We ran PBEsol on rock-salt CsBr (space group No. 225) and found that its average linear CTE at room temperature is 37.76 10⁻⁶/K, its thermodynamic Grüneisen parameter γth at room temperature is 1.617, its CP(T = 300 K) is 52.26 J/(mol K) and its entropy at 298.15 K is 116.90 J/(mol K). Measurements on CsBr (Pm-3m) find a linear thermal expansion coefficient of 47 10⁻⁶/K (300 K), a Grüneisen parameter of 2 (283 K), a heat capacity of 51.8 J/(mol K) (298 K) and a standard entropy of 117 J/(mol K) (298 K).
When Al1 H3 (space group No. 167) is calculated with PBEsol, the average linear CTE at room temperature is 8.648 10⁻⁶/K, the linear thermal expansion coefficient perpendicular to the c axis at room temperature is 11.09 10⁻⁶/K, the linear thermal expansion coefficient parallel to the c axis at room temperature is 3.772 10⁻⁶/K, the thermodynamic Grüneisen parameter γth at room temperature is 0.457, the CP(T = 300 K) is 40.08 J/(mol K) and the entropy at 298.15 K is 30.908 J/(mol K). Measurements on Al1 H3 (R-3c) find a heat capacity of 41.16 J/(mol K) (298.15 K, low-temperature calorimetry) and a standard entropy of 30 J/(mol K) (single crystal, 298 K).
When half-Heusler TiPtSn (space group No. 216) is calculated with PET-OMAD-S (machine-learned potential), the average linear CTE at room temperature is 7.671 10⁻⁶/K, the thermodynamic Grüneisen parameter γth at room temperature is 1.644, the CP(T = 300 K) is 71.34 J/(mol K) and the entropy at 298.15 K is 101.70 J/(mol K).
When Ir1 Rh1 Sb2 Ti2 (space group No. 115) is calculated with PBEsol, the average linear CTE at room temperature is 6.771 10⁻⁶/K, the thermodynamic Grüneisen parameter γth at room temperature is 1.635, the CP(T = 300 K) is 140.70 J/(mol K) and the entropy at 298.15 K is 184.38 J/(mol K).